According to r²SCAN, rhombohedral Tl2HfTe3O12 [R-3m, rhombohedral] has a distance to the next valence band of 0.00 eV.
According to r²SCAN, V3Cu2N [P4132] has a mean Bader charge (V) of 1.04 e, a mean Bader charge (Cu) of -0.68 e and a mean Bader charge (N) of -1.74 e.
According to r²SCAN, orthorhombic La3TcO7 [Cmcm, orthorhombic] has a distance to the next valence band of its spin of 0.03 eV.
At the DFT-LDA level, cubic RbFeCl3 [Pm-3m, cubic] shows a density of states within about 0.4 eV of the Fermi level of 0.852 states/eV per atom and a largest spin moment on one atom of 3.201 μB. In the lab, RbFeCl3 (P63/mmc) shows an ordered moment of 2 μB (for Fe, 1.6 K, neutron powder diffraction).
At the r²SCAN level, tetragonal BaNbSiN [P4/nmm, tetragonal] shows a net moment of 0.00 μB per atom.
At the HSE06 on a learned potential's paths level, Ti_i migration in tetragonal TiGeO4 [I-4m2, tetragonal] (ion charge: 4, path: the easiest) shows a migration barrier of 2.05 eV.
At the PET-MAD-S 1.6 (machine-learned potential) level, trigonal Sr2MgS3 [P-3m1, trigonal] shows a bulk modulus of 59 GPa.
According to r²SCAN, orthorhombic SrSc2O4 [Pnma, orthorhombic] (300 K) has a frequency below which heat is carried (50%) of 85 cm-1 and a frequency below which heat is carried (90%) of 233 cm-1.
At the r²SCAN level, tetragonal V2Ir3Al [P4/mmm, tetragonal] (remark: metallic, and in good metals electrons carry most of the heat) shows a bulk over shear modulus of 1.86, a longitudinal sound speed of 5.61 km/s, a transverse sound speed of 3.14 km/s, a mean sound speed of 3.49 km/s, a Debye temperature of 435 K and a minimum lattice thermal conductivity of 1.2 W/(m K).
According to r²SCAN+rVV10, amorphous S70As30 (remark: a learned potential made the glass; its conductivities tend to be high) has a Cahill-Pohl minimum thermal conductivity at 300 K of 0.31 W/(m K), a Cahill-Pohl minimum thermal conductivity at high temperature of 0.31 W/(m K), a longitudinal speed of sound of 2.44 km/s and a transverse speed of sound of 1.29 km/s.
According to r²SCAN, CrB-type ScSi [Cmcm, orthorhombic] has a mean phonon frequency (Sc) of 216 cm-1 and a mean phonon frequency (Si) of 294 cm-1.
According to r²SCAN, tetragonal VCr2Ni9 [P4/mmm, tetragonal] has a nearest neighbours (Ni–Ni) of 2.46 Å, a nearest neighbours (V–Ni) of 2.46 Å and a nearest neighbours (Cr–Ni) of 2.48 Å.
According to r²SCAN, tetragonal HfPd2Bi [P4/mmm, tetragonal] has a mean Bader charge (Hf) of 1.79 e, a mean Bader charge (Pd) of -0.89 e and a mean Bader charge (Bi) of 0.00 e.
At the v2-sregTM level, gallium-site cadmium in tetragonal CaAg2Ga2 [I4/mmm, tetragonal] (1 of 18 replaced) shows a density of states within about 0.4 eV of the Fermi level of 0.490 states/eV per atom.
According to r²SCAN, huntite-type NdAl3(BO3)4 (remark: signs depend on the cell's orientation) has a second-harmonic coefficient (d11) of -2.01 pm/V.
At the r²SCAN level, monoclinic Sr3Pd4Ga2 [C2/m, monoclinic] shows a unscreened plasma energy of free electrons of 4.06 eV, a least unscreened plasma energy over polarisations of 2.21 eV, a lowest plasmon of 6.91 eV, a plasmonic quality −ε1/ε2 at 633 nm of 0.81, a sunlight absorbed by an opaque piece of 37 % and a daylight through a 10 nm film of 47 %.